First-principles data

PBEsol+DMFT at 600 K, paramagnetic run on spinel LiTi2O4 (Fd-3m, no. 227) finished: mass enhancement by DMFT = 1.46, electronic heat capacity coefficient γ by DMFT, per formula unit = 13.2 mJ/(mol K²), instantaneous local moment by DMFT = 1.25 μB, lasting local moment by DMFT = 0.20 μB, paramagnet's gap by DMFT = 0.0 eV; vs observed: Sommerfeld coefficient 19.18 mJ/(mol K²) (from 8 to 20 K, from the heat capacity, on a polycrystal)